Calculated properties

crystal & space group & system & theory & remark & result & experimental value \\
\hline
InGaP2 (100) (P-4m2) [zincblende (110)] with a lithium orthoniobate (110) (I-43m) overlayer & - & - & r²SCAN+rVV10 & - & interfacial work of separation 0.62 J/m2; shortest nearest-neighbor distance across the interface 2.22 Å; interface dipole barrier -0.88 eV & - \\
Pb3Ga10GeO20 & C2/m, No. 12 & - & r²SCAN & - & max. polar LO freq. 802 cm⁻¹ & - \\
bismuth orthophosphate (BiPO4) & Cmcm, No. 63 & P = 8 GPa & GGA-PBEsol & doubtful: two programs disagree under PBEsol & static relative permittivity 21.1 & - \\
intermetallic TiZnIn2 & P4/mmm, No. 123 & - & GGA-PBEsol & - & electrical resistivity at 300 K 9.9 μΩ cm & - \\
sodium neptunium plutonium selenide Na3Np2PuSe6 & C2/m, No. 12 & - & r²SCAN+rVV10 & - & opposite-spin valence band edge below the VBM 1.63 eV; spin splitting between the conduction band edges 0.80 eV & - \\
strontium manganese oxide Sr13Mn8O30 & P-1, No. 2 & - & r²SCAN+U & - & conduction-band density-of-states effective mass 5.1 m0; conduction-band effective DOS at room temperature 2.9e+20 cm⁻³; splitting between the lowest CB and the next like-spin CB 1.92 eV; ΔE from CBM to opposite-spin CBM 0.20 eV; effective mass of a hole (m*h) 16 m0; DOS effective mass m*_DOS (holes) 11 m0 & - \\
ditantalum silicide (Ta2Si) & I4/mcm, No. 140 & under biaxial strain of +3% in the (001) plane, other dimensions fixed & GGA-PBEsol & - & frequency of the lowest Γ-point optical mode (negative values denote imaginary frequencies) 101.3 cm⁻¹ & - \\
titanium copper boride TiCuB & P-3m1, No. 164 & +1.5% (0001) biaxial strain & DFT-LDA & doubtful: the average over energy may be far from the value at the Fermi level itself, and can even change the other way & DOS within ~0.2 eV of EF 0.446 states/eV per atom & - \\
YCuTeS & P21/c, No. 14 & Tb_Y, defect formation energy minimized over growth conditions & r²SCAN with HSE06 band edges & - & energy of formation for net charge 0 with the electron chemical potential at the VBM -0.02 eV & - \\
intermetallic Au3CuAg2 & C2/m, No. 12 & under uniaxial strain of -1.5% in the [010] direction & EAM (force field) & - & frequency of the lowest Γ-point optical mode (negative values denote imaginary frequencies) 70.79 cm⁻¹ & - \\
NbIrSn & F-43m & -0.8% biaxial strain in the (001) plane & GGA-PBEsol & - & strain energy 2.480 meV per atom; average in-plane normal stress (+ tensile, − compressive) -2.265 GPa & - \\
open-framework Si (Si24) & Cmcm & +0.5% biaxial strain in the (010) plane & GFN1-xTB (tight binding) & - & mean atomic volume 23.9 Å³ per atom & unstrained Si (Fd-3m): volume = 20.02 Å³/atom (diffraction) \\
TiSiGe & P2/c, No. 13 & under biaxial strain of -4.5% in the (010) plane, other dimensions fixed & r²SCAN & - & calculated Eg 0.00 eV & - \\
V2MoCoIr2Si3 & Amm2, No. 38 & - & GGA-PBEsol & - & DOS within ~0.2 eV of EF 0.999 states/eV per atom; spin polarization near EF 17.20 %; largest on-site spin moment 0.874 μB & - \\
intermetallic IrZnCuGa & F-43m, No. 216 & - & PET-OMAD-S (machine-learned potential) & - & frequency of the lowest Γ-point optical mode (negative values denote imaginary frequencies) 123.9 cm⁻¹ & - \\
V2PdC & P63/mmc & - & r²SCAN & - & compression modulus 223 GPa & - \\